Computed values

formula	space group	system	method	remark	result	measured
Hg₂CuBS₄	I4̄, No. 82	Cu-site vacancy (V_Cu)	HSE	-	transition level ε(0/−1) measured from the VBM 0.03 eV; transition level ε(0/−1) measured down from the CBM 1.23 eV	-
MgSr₃Ge₂	Ibam, No. 72	-	HSE	-	calculated band gap 0.86 eV	-
Pt₆Fe₅Ge	Immm, No. 71	-	r²SCAN	-	unsigned on-site spin magnetic moment (Fe, w/ SOC) 3.27 Bohr magnetons; unsigned on-site spin magnetic moment (Pt, w/ SOC) 0.33 Bohr magnetons; spin contribution to the total magnetic moment with SOC 17.74 μB per formula unit	-
IrRhCoV	Pmmm, No. 47	-	r²SCAN	-	shear modulus 150 GPa; E 377 GPa; lateral contraction ratio ν 0.26; ρ 13.1 g/cc; bulk modulus −V(∂P/∂V) 260 GPa; elastic anisotropy (universal index) 0.64	-
MgCuAl2	Cmcm	-	r²SCAN, with independent particles	-	imaginary part of the film's refractive index at 365 nm 4.23; index of refraction of the film at 365 nm 1.42	-
cesium nickel fluoride	R3̄m, No. 166	-	HSE	-	magnitude of the largest Ni magnetic moment within atomic spheres 1.76 Bohr magnetons	CsNiF3 (P63/mmc): ordered moment 2.26 μB (for Ni, neutron diffraction)
Sn₂Pt₂Mg	Pmmn, No. 59	-	r²SCAN	-	density of states at the Fermi energy including spin-orbit interaction 0.29 per eV per atom	-
Ba₆SbB₃S₁₂	P2₁/c, No. 14	-	vdW-DF-cx	-	formation energy from the elements -1.51 eV atom⁻¹	-
R-3m SrNiF6(11-20) on P-4m2 InGaSb2(001) [zincblende (100)]	-	-	r²SCAN+rVV10 with HSE06 band edges	-	valence band lineup (SrNiF₆ measured from InGaSb₂) -3.58 eV; conduction band lineup (SrNiF₆ measured from InGaSb₂) 0.144 eV	-
fcc nickel(100) on cubic calcium oxide (100)	-	-	r²SCAN+rVV10 with HSE06 band edges	this method failed a lab check: a barrier's change between two metals on one substrate	Ec − EF at the interface 2.12 eV; EF − Ev at the interface 3.19 eV	-
Ba3Sn2Sb4	C2/m	-	r²SCAN+rVV10	-	plasma frequency 1.36 eV; square root of the mean-square Fermi velocity 3.55 ×10⁵ m/s; ρ0λ product 102 ×10⁻¹⁶ Ω m²; minimum plasma energy ħω_p 0.81 eV; highest plasma frequency ωp in any direction 1.74 eV; electrical resistivity times electron mean free path (ρ·λ) for transport along the best axis 66.9 ×10⁻¹⁶ Ω m²	-
Sc₅Ge₃	P6₃/mcm, No. 193	uniaxially strained by +0.8% along [11̄00]	PET-OMAD-S (machine-learned potential)	-	V/N 19.6 Å3/atom	-